[r2SCAN with the coupling to phonons] MoAlB MAB phase: electronic heat capacity coefficient γ_el (r2SCAN functional) = 1.96 mJ/(mol K²); vs measured: Sommerfeld coefficient = 1.941 mJ/(mol K²) (from the low-temperature heat capacity, on a polycrystal)